Calculated properties

## GdLaS₂ [R3̄m]
r2SCAN meta-GGA results
size of the Gd NMR quadrupolar coupling CQ: 37.2 MHz
highest-frequency Gd NQR line: 18.8 MHz
Vzz(S): -0.09 ×10²¹ V/m²
EFG asymmetry parameter η at the S site: 0.26
size of the S NMR quadrupolar coupling CQ: 0.154 MHz
highest-frequency S NQR line: 0.078 MHz

## CsCl-type HgLu [Pm3̄m]
r2SCAN meta-GGA results
intraband plasma frequency: 5.56 eV
rms electron group velocity at EF: 7.32 ×10⁵ m/s
ρ0λ product: 11.9 ×10⁻¹⁶ Ω m²

## Hg3Cd5As4Br4 [P2/m]
r2SCAN+rVV10 results
m*_DOS,e: 0.20 m_e
m*_DOS,h: 0.87 m_e
minimum CB to CB+1 separation ΔE_min around the CBM: 0.59 eV
minimum directional electron effective mass: 0.12 m_e
maximum directional electron effective mass: 0.32 m_e
splitting between the spin-up and spin-down conduction band minima: 0.00 eV

## In₃Sc₂Sr [P4/mmm]
r2SCAN meta-GGA results
lightness in the CIE L*a*b* color space: 79
a*: -2
color parameter b*: 6
colour coordinate C* (CIELAB): 7

## Al₄Ga₃AuSr₂ [P4̄m2]
r2SCAN meta-GGA results
ρλ product along the least favorable axis: 64.7 ×10⁻¹⁶ Ω m²

## Bi₂LaBaSe₆ [P2₁/c]
r2SCAN shifted to the HSE06 gap with spin–orbit coupling results
computed absorption onset relative to the band gap: 0.53 eV
photon energy at which the direct absorption coefficient reaches 10 μm⁻¹: 1.63 eV
absorption coefficient at 589 nm from direct transitions: 33 per μm
ideal solar cell efficiency η (thickness L = 0.5 μm, direct absorption): 12.3 %

## antifluorite Rb₂S
r2SCAN+rVV10 results
number of electrons in occupied 4p states per Rb atom: 6.0
centre of gravity of the occupied Rb 4p states with respect to the top of the valence band: -10.64 eV
number of electrons in occupied 3p states per S atom: 5.4
centre of gravity of the occupied S 3p states with respect to the top of the valence band: -0.28 eV

## CuPd₈As₂ [Cm]
r2SCAN meta-GGA results
number of electrons in occupied 4p states per As atom: 3.3
occupied As 4p band center relative to the Fermi level: -5.06 eV

## InYCu [P6₃/mmc]
r2SCAN meta-GGA results
volume per atom: 21.6 A^3/atom

## HgCd₃STe₃ [Pm]
PET-OMat-S (machine-learned potential) results
formation energy: -0.39 eV per atom

## HfCoCuS₄ [Imma]
r2SCAN meta-GGA results
computed direct band gap with SOC: 0.65 eV

## CsNa2BN2 [I4/mmm]
r2SCAN with spin–orbit coupling results
energy separation of the spin-split valence bands: 0.00 meV
spin-splitting parameter α of the valence band: 0.00 eV Å
conduction-band spin splitting: 0.00 meV
k-linear conduction-band spin-splitting coefficient: 0.00 eV Å

## ZnGaON [Pca21], C on N's site
HSE06 hybrid DFT results
trap level Et − Ev (0/1+): 0.48 eV
trap depth Ec − Et (0/1+): 2.20 eV
trap level Et − Ev (1-/0): 1.36 eV
trap depth Ec − Et (1-/0): 1.32 eV

## CuAlSe₂(101) grown on BaCO₃(001)
r2SCAN+rVV10 with HSE06 band edges results
VBO (film − the substrate): 1.66 eV
CBO (film − the substrate): -2.29 eV

## Ti₂CaSrO₆ [Pmc2₁], conduction electrons
r2SCAN with spin–orbit coupling results
Seebeck coefficient α for a doping density of 1e+18/cm³ at 300 K: -564 μV K⁻¹
Seebeck coefficient α for a doping density of 1e+19/cm³ at 300 K: -372 μV K⁻¹
Seebeck coefficient α for a doping density of 1e+20/cm³ at 300 K: -218 μV K⁻¹
Seebeck coefficient α for a doping density of 1e+21/cm³ at 300 K: -106 μV K⁻¹

## Sr2RhGa7 [P-4m2]
r2SCAN meta-GGA results
400–700 nm absorption cross section per volume of a sphere in water in the small-particle limit: 14 μm²/μm³
700–1350 nm absorption cross section per volume of a sphere in water in the small-particle limit: 6.2 μm²/μm³

## Al₅FeZr [P4/mmm]
r2SCAN meta-GGA results
mean Bader charge on zirconium atoms: 0.99 e
mean Bader charge on iron atoms: -3.90 e
mean Bader charge on aluminum atoms: 0.58 e

## GaAgTeSe [Cc], Ga vacancy (V_Ga)
r2SCAN+rVV10 with HSE06 band edges results
remark: further charges may be stable
number of unpaired electrons per defect of charge +1: 0.00
number of unpaired electrons per defect of charge -1: 0.00
number of unpaired electrons per defect of charge -2: 1
number of unpaired electrons per defect of charge -3: 0.00

## VLaGe [P4/nmm]
r2SCAN meta-GGA results
mean atoms-in-molecules (AIM) basin volume for La: 26.4 Å^3
mean atoms-in-molecules (AIM) basin volume for V: 14.2 Å^3
mean atoms-in-molecules (AIM) basin volume for Ge: 27.1 Å^3

## PdNi₃Fe [P1̄]
r2SCAN meta-GGA results
Fe–Ni nearest-neighbor distance: 2.43 Å
Ni–Pd nearest-neighbor distance: 2.55 Å

## CrFeMgO₄ [Imma]
r2SCAN+U results
Mg a-axis RMS displacement at 298 K: 0.070 Å
r.m.s. amplitude of vibration of magnesium parallel to the b axis at 298 K: 0.069 Å
u_rms,∥c(Mg, 298 K): 0.070 Å
Fe a-axis RMS displacement at 298 K: 0.062 Å
r.m.s. amplitude of vibration of iron parallel to the b axis at 298 K: 0.070 Å
u_rms,∥c(Fe, 298 K): 0.066 Å

## Rb4Th2(P2Se6)3 [P-1]
r2SCAN+rVV10 results
volume per atom: 28.8 A^3/atom
experimental value: Rb4Th2(P2Se6)3 (P1): volume = 28.71 Å³/atom (223 K, diffraction)

## Be₂LiPH₂ [P2₁/m]
r2SCAN meta-GGA results
electron effective mass m*: 0.72 m_e

## zincblende GeSi, Au substitutional on Si (Au_Si), growth conditions most conducive to defect formation
r2SCAN with HSE06 band edges results
remark: further charges may be stable
formation energy at the VBM for charge state 0: 1.54 eV
formation energy at the VBM for charge state -1: 2.16 eV
formation energy at the VBM for charge state -2: 3.39 eV
formation energy at the VBM for charge state -3: 5.01 eV

## (2 2 1) Cu₃AsSeS₃ surface [Cm], Cu₃AsSeS₃-terminated, with Cu₃AsSeS₃ beneath
r2SCAN meta-GGA results
average surface energy of the two slab faces: 0.32 J m⁻²
directionally averaged mean tensile surface stress f: 0.4 N/m

## (1 1 1) UCoBa₂O₆ surface [Fm3̄m], terminated by a half layer of Co, with BaO₃ beneath
r2SCAN+U results
out-of-plane displacement of outer cobalt atoms (positive away from the slab centre): -0.66 Å

## Cs2SiCl6 [Fm-3m]
AFQMC on cohesion (against r2SCAN+rVV10) results
auxiliary-field quantum Monte Carlo correction to the cohesive energy: 0.00 eV per atom

## RhNbGe [F4̄3m]
r2SCAN+rVV10 results
modulus of rigidity: 78 GPa
elastic modulus: 207 GPa

## Ni5Pd5Pt2 [C2/m]
r2SCAN meta-GGA results
distance between nearest nickel atoms: 2.58 Å
Ni–Pd nearest-neighbor distance: 2.60 Å
Ni–Pt nearest-neighbor distance: 2.60 Å

## SnCa₂Ge₂ [P4/mbm]
PBEsol with spin–orbit coupling results
electron-phonon coupling strength: 0.49
percentage of the electron-phonon coupling constant λ from the three lowest branches: 18 %
superconducting critical temperature Tc: 0.78 K
Tc^aniso: 0.84 K
McMillan superconducting critical temperature: 0.90 K
critical temperature Tc estimated with the Allen–Dynes equation: 0.92 K

## Al₂MgCa₂Si₃O₁₂ [P1], conduction electrons
HSE06 with spin–orbit coupling results
Seebeck coefficient α for a doping density of 1e+18/cm³ at 600 K: -478 μV K⁻¹
Seebeck coefficient α for a doping density of 1e+19/cm³ at 600 K: -283 μV K⁻¹
Seebeck coefficient α for a doping density of 1e+20/cm³ at 600 K: -113 μV K⁻¹

## MgLaBaSbO₆ [F4̄3m]
r2SCAN shifted to the HSE06 gap results
n(0): 1.96
electronic contribution to the dielectric constant: 3.85
real part of the complex refractive index at 589 nm: 2.00
Abbe number (νd): 42
photon energy at which the direct absorption coefficient reaches 1 μm⁻¹: 5.26 eV
computed absorption onset relative to the band gap: 0.02 eV